Computed values

## Rh₉Si₂Sn₃Y₃ in P-62m
r2SCAN meta-GGA results
average imaginary part of the interband relative permittivity (800–2500 nm): 39

## C₄H₇LiO₆ in P2₁/c
r²SCAN+rVV10 results
effective mass of electrons along the crystallographic b axis: 4.0 m_e
electron effective mass along a: 7.5 m_e

## Na₃O₆Sr₂Ta in C2/m
r2SCAN meta-GGA results
nearest-neighbour Ta–O distance: 2.02 angstrom
nearest-neighbour Na–O distance: 2.34 angstrom
nearest-neighbour Sr–O distance: 2.47 angstrom

## AgBaF₆Rh in P312, positive charge carriers (holes)
HSE06 + SOC results
remark: The holes are so heavy that they may hop rather than move in bands, which the calculation assumes
peak relaxation-time-normalized power factor at room temperature: 2.1 ×10¹⁰ W/(m K² s)
peak relaxation-time-normalized power factor at 600 K: 1.6 ×10¹⁰ W/(m K² s)
peak relaxation-time-normalized power factor at 900 K: 1.4 ×10¹⁰ W/(m K² s)

## LiNbO3-type zinc metatitanate
HSE06 hybrid DFT results
formation enthalpy: -2.50 eV/atom
experiment: ZnTiO3 (R-3): formation enthalpy = -309.1 kcal/mol (298 K)

## AgGaGeSe4 in I-4
r2SCAN meta-GGA results
lowest zone-center optical phonon frequency (negative if imaginary): 48.52 cm⁻¹
⟨ε_∞⟩: 7.551
directionally averaged long-wavelength refractive index: 2.748

## P2₁/m Zn₃Mo₂O₉ (101)/R-3c GaBO₃ (10-14) heterojunction
r²SCAN+rVV10 with HSE06 band edges results
band offset VBM(film) − VBM(substrate): 1.16 eV
band offset CBM(film) − CBM(substrate): -0.74 eV

## Ca₂MnNiO₆ in P312
r²SCAN+U results
mean Bader basin volume V_Bader of Ca: 12.1 Å3
mean Bader basin volume V_Bader of Ni: 6.8 Å3
mean Bader basin volume V_Bader of Mn: 6.6 Å3
mean Bader basin volume V_Bader of O: 14.4 Å3

## MoO₁₂W₃ in I4mm, under biaxial strain of +2% in the (110) plane, other dimensions fixed
DFT (PBEsol) results
remark: doubtful
CBM effective mass: 0.23 m_e

## YNi3Si2 in C2/m
r2SCAN meta-GGA results
formation enthalpy: -0.77 eV/atom

## Pm-3m LaPb3(110) on Pm-3m Ca3PN(110)
r²SCAN+rVV10 with HSE06 band edges results
remark: this method failed a lab check: a barrier's change between two metals on one substrate
n-SBH: 1.08 eV
p-SBH: 0.533 eV

## Y2Sc2Sn2N in I4/mmm
r2SCAN meta-GGA results
magnetic moment per atom: 0.14 μB per atom

## CsCdAsSe3 in P21/c, Cd vacancy
r²SCAN+rVV10 with HSE06 band edges results
(2+/0) CTL above the VBM: 0.46 eV
(2+/0) CTL below the CBM: 2.37 eV
(0/2-) CTL above the VBM: 1.35 eV
(0/2-) CTL below the CBM: 1.48 eV

## Heusler AlCo₂Nb
r2SCAN meta-GGA results
unscreened Drude plasma energy: 3.04 eV
lowest-energy plasmon: 16.78 eV
opaque-surface solar absorptance α_sol: 49 %
visible light transmittance of a 10 nm film: 13 %
average imaginary part of the interband relative permittivity (800–2500 nm): 15

## Al₄Ca₂NiSn₂ in I4/mmm
r2SCAN meta-GGA results
D(E_F): 0.34 per eV per atom

## B3 beryllium telluride
revPBE+D3 results
elastic tensor component C33: 104 GPa
elastic tensor component C44: 55.3 GPa
elastic tensor component C66: 55.3 GPa

## wulfenite (PbMoO4) in I41/a
PET-MAD, Reuss's bound at 300 K, on a structure that the potential relaxed and DFT didn't results
bulk modulus K: 65 GPa
experiment: bulk modulus = 67 GPa (scheelite, high-pressure powder x-ray diffraction)

## 6-manganese tetraphosphide (0 1 0) surface, top layer half a plane of P, then P
r2SCAN meta-GGA results
vacuum work function: 4.94 eV

## La4Zr3O12 in P-1
r²SCAN shifted to the HSE06 gap results
refractive index at 37° from [001] at a wavelength of 589 nm: 2.03
index of refraction at 589 nm along a principal axis tilted 29° from a: 2.05
refractive index n for 589 nm light polarised nearly perpendicular to (010): 2.07

## Ag₅Pt in Cmmm
DFT (PBEsol) results
Θ_D (elastic): 242.2 K

## MgSiO3 in Cc
r2SCAN meta-GGA results
bulk modulus K: 62 GPa
experiment: MgSiO3 (akimotoite): bulk modulus = 212 GPa (adiabatic)

## CoNiSi₄ in R-3m
PBEsol, quasi-harmonic to first order results
α_L (directional mean, 300 K, PBEsol): 8.8 ppm/K
mean linear CTE (300–1000 K, PBEsol): 10.1 ppm/K
average Grüneisen parameter at room temperature (PBEsol): 1.70
thermal pressure coefficient αK_T at room temperature (PBEsol): 4.68 MPa/K

## C10H8N2S2 in P21/c, at 1.5 GPa
DFT-LDA results
calculated smallest valence-to-conduction band gap at the same k-point: 2.852 eV

## GdO₃V in P-1
r²SCAN+U shifted to the HSE06 gap results
lowest photon energy with direct absorption coefficient α_dir ≥ 1 μm⁻¹: 2.96 eV
calculated onset–gap separation (E_onset − E_gap): 0.07 eV
lowest photon energy with direct absorption coefficient α_dir ≥ 10 μm⁻¹: 3.24 eV
linear absorption coefficient (direct transitions, 589 nm): 0.00 per μm
η_max of an ideal 0.5 μm thick solar cell (direct transitions only): 4.6 %

## IrMoRhW in Pmmm
r²SCAN+SOC results
formation enthalpy: -0.24 eV/atom

## AgFeMo₂O₈ in C2/c
r²SCAN+U results
valence-band separation E_v1 − E_v2 within the VBM spin channel: 0.00 eV

## Cu₂TeY₂ in P-6m2
PBEsol + SOC results
ħω_ph at 50% of cumulative ρ(77 K): 10 meV

## C₆H₉CdCl₂N₃S in P-1
r²SCAN+rVV10 results
hole mass m_h at 6 degrees from [1−10]: 6.0 m_e

## Sr2AgAl7 in P4mm
r2SCAN meta-GGA results
V_zz(Ag): -7.03 ×10²¹ V/m²
EFG asymmetry parameter η at the Ag site: 0.00

## Fm-3m Cu (110) on a Pbcn MgNb₂O₆ (010) substrate
r²SCAN+rVV10 results
shortest interfacial contact distance: 1.93 angstrom
interface dipole (ID): 0.12 eV

## BaIn₂Sn₈ in C2/m
r2SCAN meta-GGA results
unscreened Drude plasma energy: 4.78 eV
smallest principal Drude plasma energy ħω_p: 3.19 eV
lowest-energy plasmon: 11.78 eV
plasmonic quality factor −ε_1/ε_2 at 633 nm: 0.58
opaque-surface solar absorptance α_sol: 27 %
visible light transmittance of a 10 nm film: 14 %

## alpha-quartz SiO2 in P3221, B on Si's site next to Mg on Si's site
HSE06 hybrid DFT results
remark: the host may rearrange around B_Si–Mg_Si(+2); another spin is within 0.1 eV
M_tot (q = +2): 3 μB